Q: What does r2SCAN give for orthorhombic Pd₄SnGe (space group Pnma, no. 62)?
A: The density of states at the Fermi energy including spin-orbit interaction is 0.20 per eV per atom.

Q: What does r2SCAN+rVV10 give for amorphous Al₂₃.₈Mg₂₁.₁O₅₁.₂N₃.₉ (remark: a learned potential made the glass)?
A: The vibrational specific heat (harmonic, T = 500 K) is 1.05 kJ/(kg K) and the vibrational specific heat (harmonic, T = 600 K) is 1.10 kJ/(kg K).

Q: What does r2SCAN+rVV10 give for NaPu4Br10 (space group I4/m)?
A: The magnitude of the Pu spin magnetic moment with spin-orbit coupling is 5.30 μ_B and the total ms (with SOC) is 22.49 μB per formula unit.

Q: What does r2SCAN give for orthorhombic Ag₂GeO₃ (space group P2₁2₁2₁, no. 19)?
A: The r2SCAN-calculated gap in the absence of spin-orbit effects is 0.43 eV.
In the lab, Ag2GeO3 (phase not stated) shows a band gap of 1.8 eV.

Task: estimate the r2SCAN result for hexagonal YbGa₂ (space group P6₃/mmc, no. 194).
Answer: N(EF) 0.29 per eV per atom

Q: What does r2SCAN shifted to the HSE06 gap give for kesterite-type Ag₂ZnGeS₄?
A: The theoretical offset of the absorption onset above the band gap is 0.11 eV, the direct absorption onset at α = 10 μm⁻¹ is 3.19 eV, the direct absorption coefficient at 589 nm is 0.00 per μm and the η_max of an ideal 0.5 μm thick solar cell (direct transitions only) is 16.4 %.

Q: What does r2SCAN+rVV10 give for the Ru(11-20)/1L-WSSe (S side down) junction?
A: The unrelaxed work of adhesion is 1.718 J/m^2, the equilibrium interlayer distance deq is 2.065 Å, the WF of the contact is 4.441 eV and the ΔE_vac on adding the sheet is -0.368 eV.

Task: estimate the r2SCAN result for tetragonal BaZn₂Sn₂ (space group P4/nmm, no. 129).
Answer: temperature coefficient of resistance (TCR) at room temperature 0.34 % per K, resistivity ρ at T = 77 K 4.4 μΩ·cm, 8 nm wire resistivity at room temperature along the best of three axes 39 μΩ·cm, electronic mean free path λ at room temperature weighted by contribution to the current 11 nm, τ_Drude (300 K) 11 fs and κel at room temperature from the Wiedemann–Franz relation 35 W m-1 K-1

Q: What does AM05 give for monoclinic SrBiS₂Cl (space group C2/m, no. 12)?
A: The ΔHf is -1.27 eV/atom.

Task: estimate the r2SCAN result for a (301)-oriented tetragonal Ta₄NbW₄ surface (space group I4/mmm, no. 139).
Answer: work function φ 4.77 eV

Task: estimate the r2SCAN with HSE06 band edges result for a vacant aluminum site in AlAs (at the defect's most favorable μ limit).
Answer: formation energy at the VBM for charge state +1 2.75 eV, formation energy at the VBM for charge state -1 4.01 eV, formation energy at the VBM for charge state -2 5.10 eV and formation energy at the VBM for charge state -3 6.74 eV

Q: What does r2SCAN give for orthorhombic V₂RhIr₅ (space group Amm2, no. 38)?
A: The bulk modulus B is 338 GPa.

Task: estimate the HSE06 result for Mg2NiN2 (space group C2/m) (+3% biaxial strain in the (001) plane, other dimensions held) (remark: doubtful).
Answer: theoretical lowest direct bandgap 1.151 eV

Q: What does r2SCAN give for hcp Pt (space group P63/mmc)?
A: The atomic volume is 15.4 Å³ per atom.
Measurements on Pt (Fm-3m) find a volume of 15.08 Å³/atom (diffraction).

Q: What does r2SCAN give for tetragonal CaMgSn₆ (space group P4/mmm, no. 123)?
A: The number of 5s electrons per tin atom in filled states is 1.7, the centre of gravity of the occupied Sn 5s states with respect to the Fermi energy is -6.79 eV, the number of 5p electrons per tin atom in filled states is 2.7 and the centre of gravity of the occupied Sn 5p states with respect to the Fermi energy is -3.10 eV.

Task: estimate the r2SCAN+SOC result for Ag3In2 (space group P-3m1).
Answer: atomic volume 21.0 Å³ per atom

Task: estimate the r2SCAN result for tetragonal CaTaRu₂ (space group P4/mmm, no. 123).
Answer: reflectance (λ = 450 nm) 52 %, reflectance (λ = 550 nm) 49 %, reflectance (λ = 633 nm) 46 % and reflectance (λ = 650 nm) 49 %

Q: What does PBEsol+DMFT give for orthorhombic AgCu₂O₄ (space group Imma, no. 74) (-0.5% (010) biaxial strain)?
A: The largest paramagnetic-state d-shell local moment at long times is 0.265 μ_B, the max. instantaneous d moment is 0.847 μ_B and the quasiparticle mass enhancement is 1.723.

Task: estimate the r2SCAN+rVV10 result for InAs.
Answer: κL along a at room temperature (BTE, r2SCAN) 26.96 W m-1 K-1, r2SCAN lattice thermal conductivity κL in the b direction at room temperature from the phonon Boltzmann equation 26.96 W m-1 K-1, κL along c at room temperature (r2SCAN-BTE) 26.96 W m-1 K-1, phonon mean free path at 50% cumulative lattice thermal conductivity at room temperature (BTE, r2SCAN) 424.2 nm, isotopically pure average lattice thermal conductivity at room temperature (r2SCAN, BTE) 27.02 W m-1 K-1 and four-phonon scattering rate of heat-carrying phonons normalized to their total rate at room temperature (Boltzmann equation, r2SCAN functional) 23.7 %
When it is measured, the thermal conductivity is 0.26 W/(cm K) (300 K) and the thermal conductivity is 27.3 W/(m K) (cubic, 300 K).

Task: estimate the DD-RSH-CAM with spin-orbit coupling result for tetragonal Cu₂MgSnSe₄ (space group I-4, no. 82).
Answer: theoretical bandgap energy 1.25 eV

Task: estimate the r2SCAN result for orthorhombic AgCrZrS₄ (space group Imma, no. 74) (T = 600 K).
Answer: lattice thermal conductivity κL 1.2 W m-1 K-1, lattice thermal conductivity κl in the absence of isotopic disorder 1.2 W m-1 K-1, phonon thermal conductivity for a grain size of 100 nm 1.0 W m-1 K-1, thermal diffusivity due to phonons 0.62 mm²/s, isochoric volumetric heat capacity 1.96 MJ/(m³ K) and heat-capacity-weighted anharmonic linewidth (% of frequency) 7.2

Q: What does r2SCAN give for tetragonal ScAg₃Au₁₂ (space group P4/mmm, no. 123)?
A: The interband part of Im ε(ω) at a photon energy of 0.5 eV is 142, the interband part of Im ε(ω) at a photon energy of 0.75 eV is 49, the interband part of Im ε(ω) at a photon energy of 1 eV is 36, the interband part of Im ε(ω) at a photon energy of 1.25 eV is 24, the interband part of Im ε(ω) at a photon energy of 1.5 eV is 17 and the interband part of Im ε(ω) at a photon energy of 2 eV is 4.8.

Q: What does r2SCAN+rVV10 give for rhombohedral HfP₂Se₆ (space group R3, no. 146)?
A: The volumetric mass density is 4.91 g/cm3 and the cohesive energy is 3.92 eV/atom.

Task: estimate the r2SCAN+U result for monoclinic NiFe₂(PO₄)₂ (space group P2₁, no. 4).
Answer: effective mass of electrons 9.80 mₑ